- C8H28Cu2N12O6S6 (space group P-1): r2SCAN+rVV10 volume 10.1 Å³/atom
- monoclinic MgAg8In2 (space group C2/m): DFT (PBEsol) volume 17.6 Å³/atom
- orthorhombic ordered Mg0.25Zn0.75Te (space group Pmn21): r2SCAN+rVV10 volume 29.4 Å³/atom
- rhombohedral Mg7S2Se2Te3 (space group R3m), (11-20)-plane biaxial strain: -0.75%: PET-OMAD-S (machine-learned potential) volume 27.7 Å³/atom
- orthorhombic TaNb2MoCo2 (space group Fmm2): DFT (r2SCAN) volume 15.0 Å³/atom
- Sr2MgSbAs (space group Cmc21): PET-OMat-S (machine-learned potential) volume 32.0 Å³/atom
- 4H-zinc sulfide, uniaxially strained by -2.4% along [11-20]: AM05 volume 19.2 Å³/atom [expt.: unstrained ZnS (4-layer polytype, P63mc): volume = 19.81 Å³/atom (diffraction)]
- tetragonal LuGaH4F2 (space group I4/mmm): SevenNet-l3i5 (machine-learned potential) volume 14.5 Å³/atom
- PtB (space group Cmcm): DFT (r2SCAN) volume 10.8 Å³/atom [expt.: PtB (P63/mmc): volume = 9.91 Å³/atom (diffraction)]
- triclinic C22H24N4O4Zn (space group P-1): r2SCAN+rVV10 volume 9.2 Å³/atom
- zinc-blende beryllium selenide: HSE06+D3 volume 16.4 Å³/atom
- monoclinic ordered HfGe0.5Si0.5O4 (space group C2/m): r2SCAN+rVV10 volume 10.5 Å³/atom
- trigonal TaNb3TiN5 (space group P3m1): DFT (PBEsol) volume 10.4 Å³/atom
- orthorhombic CuAuSb4 (space group Fdd2): hybrid DFT (HSE06) volume 24.6 Å³/atom
- tetragonal ordered CsSrSb0.5As0.5 (space group P4mm): DFT (r2SCAN) volume 45.0 Å³/atom
- Ho2ScOsB8 (space group Pmc21): DFT (r2SCAN) volume 10.6 Å³/atom